Computed values

Crystal	Space group	System	Theory	Result	observed
V2Ca2BaO8	R-3m	-	DFT-HSE06	calculated Eg^dir 5.33 eV; calculated electronic band gap Eg with SOC included 5.10 eV	-
CaAl2Si2-type Mg2BaAs2	-	C_{As}, in the growth that favours it most	r2SCAN+rVV10 with HSE06 band edges	energy of formation for net charge +3 with the electron chemical potential at the VBM 3.56 eV; energy of formation for net charge +2 with the electron chemical potential at the VBM 3.57 eV; energy of formation for net charge +1 with the electron chemical potential at the VBM 2.65 eV; energy of formation for net charge 0 with the electron chemical potential at the VBM 2.64 eV; energy of formation for net charge -1 with the electron chemical potential at the VBM 3.19 eV	-
AlGaCu2O4	P-3m1	-	DD-r2SCANH with spin-orbit coupling	calculated VBM–CBM gap 3.32 eV	CuAl0.5Ga0.5O2 (alloy, R-3m): band gap 2.84 eV (optical absorption)
Mo3Ti2Si4(100) surface	P21/c	12.3 Å film	r2SCAN+SOC	DOS near EF (about ±0.2 eV) 0.667 states/eV per atom	-